| formula | volume of the conventional unit cell, lab-measured |
|---|---|
| Tm3Mn3Ga2Si (P-62m, Z = 1, diffraction) | 171.5 Å³, or 19.05 Å³ per atom |
| BeCl2 (P3221, 27 atoms per cell, diffraction) | 964.8 Å³, or 35.73 Å³ per atom |
| NaBr (rock salt, Fm-3m, Z = 4, 298 K) | 213.2 Å³, or 26.65 Å³ per atom |
| Sr3Er2B4O12 (Pna21, Z = 4, diffraction) | 977.6 Å³, or 11.64 Å³ per atom |